First-principles data

Task: estimate the r2SCAN+SOC result for TaV2C2 [Immm, orthorhombic].
Answer: computed bandgap energy 0.00 eV

Q: What does r²SCAN give for Sr3CuTa2O9 [C2/m, monoclinic]?
A: The E_above_hull is 17 meV atom⁻¹, the cohesion energy is 6.34 eV atom⁻¹, the density is 7.16 g/cm³ and the E_form (SOC) is -2.955 eV atom⁻¹.

Q: What does r2SCAN+rVV10 give for the (0001) surface of HgHfS2 [P2/m] (another cut)?
A: The surface energy σ is 0.26 J/m^2.

Task: estimate the r²SCAN result for HoRu2Si2 [I4/mmm, tetragonal].
Answer: shear modulus G 86.8 GPa, elastic modulus 222 GPa, Poisson's ratio ν 0.28, density 8.58 g/cm³, bulk modulus 164 GPa and universal anisotropic index 0.22

Q: What does r2SCAN+U give for Ba2FeTeO6 [C2/m] (remark: has imaginary modes; without LO-TO splitting)?
A: The highest Γ-point phonon frequency is 720 cm^-1.

Task: estimate the r2SCAN+rVV10 result for WMo2STe3Se2 [Cm] (+3% biaxial strain in the (001) plane, other dimensions held).
Answer: minimum optical phonon frequency ω_min at the Γ point (imaginary modes negative) 75.98 cm^-1

Q: What does r2SCAN+rVV10 give for SrCaSnCl6 [P42nm, tetragonal]?
A: The E_above_hull is 64 meV atom⁻¹, the cohesion energy is 3.98 eV atom⁻¹, the density is 2.76 g/cm³ and the E_form (SOC) is -2.254 eV atom⁻¹.

Q: What does r²SCAN give for the point defect V_Ta^{0} in TiTaC2 [P4/mmm, tetragonal] (Ta-rich) (remark: ends as Ti on Ta's site beside a vacancy of Ti)?
A: The net moment change is 0.0 μB.

Task: estimate the r²SCAN result for AuGeSiP3 [Cm] (at 600 K) (remark: metallic, and in good metals electrons carry most of the heat; the lattice part leaves out scattering by electrons, so may be too high).
Answer: lattice thermal conductivity along the a axis 2.6 W/m·K, b-axis lattice thermal conductivity 4.6 W/m·K and phonon thermal conductivity parallel to c 2.6 W/m·K

Q: What does LDA give for the point defect Rh_Ta in 2H-TaS2 (sublattice concentration 1/8) (remark: doubtful: the cells may differ in a second way, such as a distortion that only some of them made, so their differences needn't come from the stated change)?
A: The electronic density of states near the Fermi level (within about 0.4 eV) is 0.407 states/eV per atom.

Task: estimate the r2SCAN+U result for Ca2CrTaO6 [C2/m, monoclinic].
Answer: effective mass of electrons 0.80 mₑ

Q: What does derived from AMSET without the carriers' screening of phonons (r2SCAN's bands fitted to HSE06's, with spin-orbit coupling), and from the phonons' Boltzmann equation (r2SCAN) give for Ba3(AsO4)2 [R-3m, rhombohedral]?
A: The peak n-type ZT at 900 K with the lattice thermal conductivity scaled from 300 K is 0.193.

Task: estimate the r²SCAN result for K3BiO3 [I-43m].
Answer: B/G 1.84, longitudinal sound velocity 3.52 km s⁻¹, transverse sound velocity 1.98 km s⁻¹, mean sound velocity v_m 2.20 km s⁻¹, Debye temperature T_D 234 K and theoretical minimum κ_L 0.53 W/m·K

Q: What does r²SCAN give for HfNb3Fe8 [P3m1]?
A: The elastic modulus c11 is 309 GPa, the elastic modulus c12 is 106 GPa, the elastic modulus c13 is 89.7 GPa, the elastic modulus c33 is 312 GPa, the elastic modulus c44 is 76.7 GPa and the elastic modulus c14 is 1.0 GPa.

Task: estimate the HSE06 result for the point defect O_i in glassy O0.5714Al0.2857Mg0.1429 (⟨…⟩ over sites) (remark: this method missed its lab check; a learned potential made the glass; only 3 of 6 sites gave a value).
Answer: E_t − E_V, vertical transition -2 → -1 0.46 eV and vertical defect level below E_c, charge state -2 to -1 4.72 eV

Q: What does r²SCAN give for Y2MgIr3Si4 [P-4m2, tetragonal]?
A: The DOS at E_F with SOC is 0.41 per eV per atom and the cohesive energy with SOC is 5.70 eV atom⁻¹.

Task: estimate the r2SCAN+rVV10 result for AuSnSe [Pnma, orthorhombic].
Answer: heat of formation -0.24 eV atom⁻¹

Task: estimate the LDA result for PbSn3Se4 [Cmmm, orthorhombic] (remark: doubtful: it includes the strain energy of another functional's geometry).
Answer: heat of formation -0.44 eV atom⁻¹

Task: estimate the HSE06 result for BiTaO4 [Pnna, orthorhombic].
Answer: computed minimum direct energy gap 4.57 eV, density 9.04 g/cm³ and signed distance to the hull of all other phases (positive above) -34 meV atom⁻¹
In experiments on BiTaO4 (P-1), the band gap is 2.77 eV (powder, UV-visible diffuse reflectance). In experiments on BiTaO4 (phase not stated), the density is 9.149 g/cm³ (from XRD lattice parameters).

Task: estimate the r²SCAN result for ErNiSi3 [Cmmm, orthorhombic].
Answer: pressure coefficient dω/dp of the highest optical phonon 4.5 cm-1/GPa, mode Grüneisen parameter γ of the highest optical phonon 1.23, lowest mode Grüneisen constant from 50 cm-1 upwards 0.8 and volumetric elastic modulus 130 GPa

Q: What does r²SCAN give for LaYGa6 [P4/mmm, tetragonal]?
A: The atomic volume is 20.6 Å³ per atom.

Task: estimate the PBEsol result for Pd3AuSn [C2/c, monoclinic].
Answer: θ_D^el 217.5 K

Task: estimate the r2SCAN+rVV10 shifted to the HSE06 gap result for Rb3Dy2TmS6 [C2/m, monoclinic].
Answer: long-wavelength refractive index 2.15, ε_∞ 4.62, n(589 nm) 2.24, static electronic birefringence 0.083, birefringence Δn at 589 nm 0.105 and Abbe number 16

Task: estimate the r2SCAN+SOC result for electrons in LaMg2TaN4 [Pmn21].
Answer: Seebeck coefficient S at room temperature and doping concentration 1e+18 cm⁻³ -423 μV K⁻¹, Seebeck coefficient S at room temperature and doping concentration 1e+19 cm⁻³ -230 μV K⁻¹, Seebeck coefficient S at room temperature and doping concentration 1e+20 cm⁻³ -78 μV K⁻¹ and Seebeck coefficient S at room temperature and doping concentration 1e+21 cm⁻³ -27 μV K⁻¹